According to r²SCAN, Sc$_5$Hf$_6$N$_{12}$ (C2/m) has a theoretical E$_g$ of 0.0 eV. At the rev-vdW-DF2 level, SnO (I4/m) (-1.2% biaxial strain in the (100) plane) shows a theoretical E$_g$ of 1.0 eV. In the lab, unstrained SnO (P4/nmm) shows a band gap of 0.7 eV. According to DD-PBE0, PbMoO$_4$ (I4$_1$/amd) (on the lattice of BaMoO4) has a theoretical E$_g$ of 5.4 eV. At the r²SCAN level, YB (Cmcm) shows a theoretical E$_g$ of 0.0 eV.